First-principles data

At the DFT-r2SCAN level, trigonal CaAl2C2 in P-3m1 shows a volume of 13.0 Å3/atom.
At the DFT-r2SCAN level, Pr2TmCuS5 in Cmc21 shows a volume of 21.4 Å3/atom.
According to DFT-HSE06, In3Ga5P2As6 in R3m has a volume of 24.3 Å3/atom.
According to DFT-r2SCAN, orthorhombic CaIrO3F in Pca21 has a volume of 12.3 Å3/atom.
At the r2SCAN+rVV10 level, orthorhombic Sb3As in Pmm2 shows a volume of 28.3 Å3/atom.
At the DFT-r2SCAN level, monoclinic Mg2Cd3ZnS6 in P2/m (-3% uniaxial strain along [001]) shows a volume of 18.8 Å3/atom.
At the r2SCAN+SOC level, hexagonal BaCu3B2 in P6/mmm shows a volume of 13.4 Å3/atom.
At the DFT-r2SCAN level, tetragonal UScTc2 in P4/mmm shows a volume of 18.0 Å3/atom.
At the PET-MAD-S 1.6 (machine-learned potential) level, zircon-type scandium vanadate in I41/amd shows a volume of 11.8 Å3/atom. When it is measured, the volume is 11.79 Å³/atom (296 K, diffraction).
At the DFT (LDA) level, NiAs-type aluminum phosphide shows a volume of 15.6 Å3/atom.
At the DFT-r2SCAN level, rhombohedral Sc2Zr3Zn2 in R3m shows a volume of 20.7 Å3/atom.
At the DFT-r2SCAN level, tetragonal Ti6ReMoNi4 in I4/mmm shows a volume of 14.1 Å3/atom.
At the DFT-r2SCAN level, trigonal TiTa10Nb3C7 in P3 shows a volume of 13.8 Å3/atom.
At the r2SCAN+rVV10 level, K3SiS3 in C2/m shows a volume of 26.8 Å3/atom.
At the r2SCAN+rVV10 level, K4P2S6 in P21/c shows a volume of 26.9 Å3/atom.
At the DFT-r2SCAN level, tetragonal La2Ni4GeSi3 in P-4m2 shows a volume of 16.3 Å3/atom.
At the r2SCAN+rVV10 level, Ag2PbSbCl8 in P2/m shows a volume of 26.5 Å3/atom.
At the DFT-r2SCAN level, tetragonal Ni2Sb in P4/nmm shows a volume of 14.3 Å3/atom.
At the N12 level, tetragonal Lu2IrCo in P4/mmm shows a volume of 17.8 Å3/atom.
At the DFT-r2SCAN level, cubic Bi3Ga5O12 in Ia-3d shows a volume of 12.3 Å3/atom.
According to r2SCAN+SOC, Pb7Si in R3m has a volume of 39.1 Å3/atom.
According to DFT-r2SCAN, monoclinic In2Ga2S5Se in C2 (-4.5% uniaxial strain along [100]) has a volume of 20.5 Å3/atom.
At the DFT-r2SCAN level, PmS2 in P21/c shows a volume of 21.7 Å3/atom.
At the DFT-r2SCAN level, cubic Co3NiSi8 in Pm-3m shows a volume of 12.6 Å3/atom.